Simulation summary

Q: What does r²SCAN give for Na₄Mg(SCN)₆ (P3̄1c, trigonal)?
A: The formation energy is -0.41 eV/atom.

Task: estimate the GGA-PBEsol result for Mn₁₄FeSn (Amm2, orthorhombic) (remark: doubtful).
Answer: formation energy 0.07 eV/atom

Q: What does r2SCAN+rVV10 give for KAgPuS₃ (Cmcm, orthorhombic)?
A: The formation energy is -1.40 eV/atom.

Q: What does GGA-PBEsol give for Ti₆AgAu (Pm3̄, cubic)?
A: The formation energy is -0.22 eV/atom.

Q: What does GGA-PBEsol give for Ba2Ag2O2Se (Immm)?
A: The formation energy is -1.40 eV/atom.

Q: What does r²SCAN give for CaTh(PO₄)₂ (P1̄, triclinic)?
A: The formation energy is -3.22 eV/atom.

Q: What does r²SCAN give for CaIn₂ZrO₆ (R3, rhombohedral)?
A: The formation energy is -2.66 eV/atom.

Task: estimate the r2SCAN+rVV10 result for Cs3Ce2YSe6 (C2/m).
Answer: formation energy -2.03 eV/atom

Q: What does r²SCAN give for V₂CrNi₉ (P4/mmm, tetragonal)?
A: The formation energy is -0.12 eV/atom.

Task: estimate the vdW-DF2 result for YNiC₂ (Amm2, orthorhombic).
Answer: formation energy -0.34 eV/atom

Q: What does HSE give for TiMoSnS₆ (R3, rhombohedral) (remark: doubtful: it includes the strain energy of another functional's geometry)?
A: The formation energy is -0.67 eV/atom.

Q: What does r²SCAN give for Y3Pd4In4 (Immm)?
A: The formation energy is -0.78 eV/atom.

Task: estimate the r2SCAN+rVV10 result for HgGa4As4S (I-4).
Answer: formation energy -0.36 eV/atom

Task: estimate the HSE result for beta-Mo₂N.
Answer: formation energy -0.25 eV/atom
As measured, it has a formation enthalpy of -81.9 kJ/mol (at 298 K, by combustion calorimetry).

Task: estimate the r²SCAN result for KBS₂O₈ (P4/ncc, tetragonal).
Answer: formation energy -1.81 eV/atom

Q: What does RPA@PBEsol give for TaCo₃ (I4/mmm, tetragonal) (remark: doubtful: it includes the strain energy of another functional's geometry)?
A: The formation energy is -0.08 eV/atom.

Q: What does r²SCAN give for YPt₂B₂ (C2/c, monoclinic)?
A: The formation energy is -0.83 eV/atom.

Task: estimate the r²SCAN result for LaRuRhGa₂ (I4̄m2, tetragonal).
Answer: formation energy -0.72 eV/atom

Task: estimate the r2SCAN+U result for Pr2NiO4 (Cmce).
Answer: formation energy -2.94 eV/atom

Task: estimate the r²SCAN result for Ag₂As₂O₇ (Fd3̄m, cubic).
Answer: formation energy -0.82 eV/atom

Task: estimate the r²SCAN result for Zn₃SeTe₂ (C222, orthorhombic).
Answer: formation energy -0.48 eV/atom

Q: What does HSEsol give for Hf₂TiO₆ (C2/c, monoclinic)?
A: The formation energy is -3.54 eV/atom.

Task: estimate the r²SCAN result for YMgPd₄Al₂ (R3̄m, rhombohedral).
Answer: formation energy -0.85 eV/atom

Task: estimate the r2SCAN+U result for Li4CoF6 (Cmcm).
Answer: formation energy -2.92 eV/atom